tetragonal Cu$_4$As in I4/m, no. 87, ε_[110] = -2.4%, uniaxial by GGA-PBEsol => softest optical mode frequency at q = 0 (negative if unstable) 116.5 1/cm
rhombohedral nickel subsulfide, (10$\bar{1}$1) face, NiS-terminated, with Ni beneath by r²SCAN => change in distance of the outermost S atoms from the slab midplane on relaxation 0.05 Å, change in distance of the outermost Ni atoms from the slab midplane on relaxation -0.13 Å
hexagonal LiC$_6$ in P6/mmm, no. 191 by r²SCAN => C$_{11}$ 966 GPa, C$_{12}$ 146 GPa, C$_{13}$ 0.1 GPa, C$_{33}$ 74.7 GPa, C$_{44}$ 18.6 GPa [expt.: C33 79 GPa, C44 17.3 GPa (stage 1, phonon dispersion)]
stannite Ag$_2$CdGeSe$_4$, Al at the Ge position by r²SCAN+rVV10 with HSE06 band edges => charge-state transition level (0/-) referenced to the VBM 0.05 eV, charge-state transition level (0/-) under the CBM 0.82 eV
rhombohedral Bi$_2$FeInO$_6$ in R3, no. 146 by r²SCAN + SOC => magneto-crystalline anisotropy energy density K$_{MCA}$ 0.13 MJ/m³, MCA energy 0.11 meV per magnetic atom
ε-cobalt monosilicide by r²SCAN => formation energy -0.5 eV per atom [expt.: formation enthalpy -24 kcal/mol (FeSi type)]
SrCoTeO6 in C2 by r²SCAN+U => C$_{11}$ 243 GPa, C$_{12}$ 103 GPa, C$_{13}$ 59.5 GPa, C$_{22}$ 236 GPa, C$_{23}$ 59.0 GPa, C$_{33}$ 130 GPa
Mg2SeTe in I-42d, -1.2% biaxial strain in the (001) plane by mTASK => theoretical smallest valence-to-conduction band gap at the same k-point 5.091 eV
tetragonal Ba$_2$Cu$_3$O$_4$Br$_2$ in I4/mmm, no. 139 by HSE => maximum absolute local magnetic moment on Cu (atomic-sphere integration) 0.72 Bohr magnetons
orthorhombic ScMg$_2$Ni in Cmcm, no. 63 by r²SCAN => mean Bader basin volume V$_{Bader}$ of Sc 14.5 Å3, mean Bader basin volume V$_{Bader}$ of Mg 10.3 Å3, mean Bader basin volume V$_{Bader}$ of Ni 38.7 Å3
tetragonal CrTiSnO$_6$ in P4$_2$nm, no. 102 by r²SCAN+U => Curie temperature (Tc) 7.3 K, T$_{MF}$ 10 K, asymptotic Curie temperature 10 K, magnon band width 4.7 meV, magnon stiffness constant D 14 meV Å², magnetic exchange stiffness (A$_{ex}$) 0.11 pJ/m
amorphous B$_{0.9}$Ba$_{0.1}$O$_{1.45}$ on GaN by r²SCAN (remark: a learned potential made the glass) => mass density of the insulator 2.15 g cm⁻³, high-frequency dielectric constant of the insulator 2.12
Mg6TiO8 in Fm-3m, N on O's site, site 24e at 0.23 0 0 by r²SCAN with HSE06 band edges => unpaired electron number in the q = +1 state 2, unpaired electron number in the q = 0 state 1, unpaired electron number in the q = -1 state 0.00
tetragonal YbClF in P4/nmm, no. 129 by r²SCAN + SOC (remark: The undoped crystal's own electrons and holes change the coefficient by 10 μV/K or more up to 10¹⁹ per cm³ at 300 K, up to 10²¹ at 600 K and up to 10²¹ at 900 K, and the second set's often at heavier doping and lower temperature too. Those values, of which some even have their sign reversed, hang on the gap, and on giving electrons and holes the same relaxation time. r2SCAN usually makes a gap too narrow. HSE06 gives these bands a gap of 2.61 eV; The holes are so heavy that they may hop rather than move in bands, which the calculation assumes) => intrinsic a-axis conductivity per unit relaxation time (σ$_a$/τ) at T = 600 K 0.61 ×10¹⁸ per Ω m s, intrinsic a-axis conductivity per unit relaxation time (σ$_a$/τ) at T = 900 K 4.3 ×10¹⁸ per Ω m s, undoped conductivity σ along lattice vector c divided by scattering time τ at 600 K 0.32 ×10¹⁸ per Ω m s, undoped conductivity σ along lattice vector c divided by scattering time τ at 900 K 2.3 ×10¹⁸ per Ω m s
monoclinic Zr$_4$CoNiBi$_2$ in Pm, no. 6 by r²SCAN => number of electrons in occupied 6s states per Bi atom 1.6, mean energy of the filled bismuth 6s states measured from the Fermi level -11.80 eV, number of electrons in occupied 6p states per Bi atom 3.7, mean energy of the filled bismuth 6p states measured from the Fermi level -3.48 eV
tetragonal GdAgGa$_2$Al in I$\bar{4}$m2, no. 119 by GGA-PBEsol => bulk elastic modulus 90 GPa
LaYNpO6 in P-31c by HSE => theoretical E$_g$ (direct) 3.99 eV
trigonal Y$_3$SeBr$_4$Cl$_3$ in P3m1, no. 156 by r²SCAN+rVV10 => magnitude of e²qQ/h at the Cl site 10.2 MHz, highest ν$_{NQR}$(Cl) 5.33 MHz
Pd3Bi2Sb in Cmcm by r²SCAN => bulk elastic modulus 105 GPa
Ag(111) on LaGaO3(120) (orthorhombic perovskite structure) by r²SCAN+rVV10 with HSE06 band edges => Schottky barrier to the conduction band 2.47 eV
tetragonal Hf$_4$NbPd$_3$ in P4/mmm, no. 123 by r²SCAN => real part of the relative permittivity at 633 nm -9.8, optical dielectric constant (imaginary part, 633 nm) 11
tetragonal ZrCo$_2$Ni$_4$ in I4/mmm, no. 139 by r²SCAN + SOC => spin part of the magnetisation 0.64 T
monoclinic Nb$_2$MoS$_5$Se in Cm, no. 8 by rVV10 => softest optical mode frequency at q = 0 (negative if unstable) 95.62 1/cm
10H-silicon carbide in P3m1, no. 156, ε_[0001] = +0.5%, uniaxial by Tersoff (force field) => mean atomic volume 10 Å3/atom [expt.: unstrained SiC (P3m1): volume 10.34 Å³/atom (diffraction)]
trigonal Sr$_2$SiN$_2$F$_2$ in P$\bar{3}$m1, no. 164 by GGA-PBEsol => static dielectric constant κ 8
hexagonal Ba$_2$Mg$_6$Ag$_3$ in P$\bar{6}$2m, no. 189 by r²SCAN (remark: metallic, and in good metals electrons carry most of the heat) => Pugh's ratio B/G 2.64, longitudinal wave velocity 3.42 km/s, v$_t$ 1.72 km/s, mean acoustic wave velocity 1.92 km/s, θ$_D$ 189 K, glass limit of κ$_{lat}$ 0.41 W/m-K
monoclinic Y$_6$GeAs$_3$S$_2$ in C2/m, no. 12 by r²SCAN => mean atomic volume 24 Å3/atom
rhombohedral Ti$_2$Mn$_3$Ge in R$\bar{3}$m, no. 166 by r²SCAN => formation energy -0.3 eV per atom
tetragonal Ag$_2$NaAsSe$_4$ in I$\bar{4}$, no. 82 by GGA-PBEsol => theoretical smallest valence-to-conduction band gap at the same k-point 0.149 eV
HfZr3C2As2 in P3m1 by MACE-MPA-0 (machine-learned potential) => Voigt–Reuss–Hill shear modulus 80.58 GPa, Young's modulus (Voigt–Reuss–Hill average) 202.9 GPa, elastic tensor component C$_{11}$ 220.6 GPa, elastic tensor component C$_{12}$ 70.76 GPa, elastic tensor component C$_{13}$ 110.8 GPa, elastic tensor component C$_{33}$ 250.8 GPa
F as an interstitial at the interface of NiSi(001) on Si(001), 0.56×10¹⁴ per cm² by r²SCAN (remark: another sort of site lies lower; a nearly equal site gives another shift; the contact is strongly strained; an idealized interface; this method failed its lab check) => energy of segregation from the silicon interior to the interface -1.94 eV, E$_{seg}$ (relative to bulk NiSi) -3.45 eV
tetragonal Ti$_4$AuIn$_3$ in P4/mmm, no. 123 by GGA-PBEsol => formation energy -0.3 eV per atom